Values from experiment

composition	volume of the conventional unit cell (lab-measured) [Å³]
Sr3P6N8O6 (P-3, Z = 1, 293 K, diffraction)	278
Rh (fcc, Fm-3m, 4 atoms per cell)	55
NbPO5 (P4/n, 14 atoms per cell, 298 K, diffraction)	168
Mg2Pb (Fm-3m, 12 atoms per cell, diffraction)	320